Calculated properties

With r2SCAN+rVV10, we obtain for a (110)-oriented surface of half-Heusler ZrPdPb (space group F-43m, cubic) a specific surface energy of 1.83 J/m².

Calculations on delafossite CuGaO2 (space group R-3m) with HSE06, of the electrons alone, at long wavelengths yield a double refraction of 0.235 and a refr. index of 2.176.

Calculations on ordered Mg0.5Zn0.5O (space group Pmma, orthorhombic) (+2% biaxial strain in the (100) plane, other dimensions held) with PBE+D3(BJ) yield an εs of 11.7.

Calculations on potassium nickel trichloride (space group R-3, rhombohedral) with r²SCAN yield an average volume per atom of 24.7 Å3/atom. In the lab, KNiCl3 (P63cm) shows a volume of 23.80 Å³/atom (diffraction).

Calculations on (C4H8S2)(Br2) (space group C2/m, monoclinic) with r²SCAN yield a high-frequency dielectric constant ε∞ (r2SCAN) of 4.21.

Calculations on NbW2MoS8 (space group Pmm2, orthorhombic) (+3% biaxial strain in the (010) plane, other dimensions held) with GFN1-xTB (tight binding) yield a computed VBM–CBM gap of 0.00 eV.

With LDA (VWN), we obtain for ZrTiSi (space group R3m, rhombohedral) a computed VBM–CBM gap of 0.00 eV.

Calculations on KTiS2 (space group R-3m, rhombohedral) with r²SCAN yield an average volume per atom of 21.0 Å3/atom.